{"formula": "K2AuO2", "sg": "I4/mmm", "xc": "r2SCAN", "magnetic moment per atom [μB/atom]": 0.00}
{"formula": "F6PuRbZn", "sg": "Imma", "xc": "r2SCAN+U", "magnetic moment per atom [μB/atom]": 0.56}
{"formula": "Al2CrZn", "sg": "I4/mmm", "xc": "r2SCAN", "magnetic moment per atom [μB/atom]": 0.00}
{"formula": "Cr3Pd", "sg": "Pm-3n", "case": "using the V3Pd cell parameters", "xc": "PBEsol", "magnetic moment per atom [μB/atom]": 0.00}
{"formula": "Cl6GeMn2", "sg": "C2/m", "case": "90° spin spiral", "xc": "CAM-B3LYP", "magnetic moment per atom [μB/atom]": 0.00}
{"formula": "CuO16W4Zn3", "sg": "P2", "xc": "r2SCAN+U", "magnetic moment per atom [μB/atom]": 0.04}
{"formula": "As4Co6Hf", "sg": "P-6m2", "xc": "r2SCAN", "magnetic moment per atom [μB/atom]": 0.00}
{"formula": "FeAs3O7", "sg": "C2221", "xc": "LDA+U", "remark": "not the ground state", "magnetic moment per atom [μB/atom]": 0.34}
{"formula": "LiPb2", "sg": "P-3m1", "xc": "r2SCAN", "magnetic moment per atom [μB/atom]": 0.00}
{"formula": "Heusler AlCo2Ti", "experiment": "saturation moment per atom 0.185 μB", "xc": "MS2", "remark": "in its own antiferromagnetic order", "magnetic moment per atom [μB/atom]": 0.00}
{"formula": "AlCo3Mn2", "sg": "Cmmm", "case": "+0.75% isotropic strain within the (100) plane", "xc": "HSE06", "magnetic moment per atom [μB/atom]": 2.08}
{"formula": "TiVO4", "sg": "I-4m2", "xc": "SCAN", "magnetic moment per atom [μB/atom]": 0.17}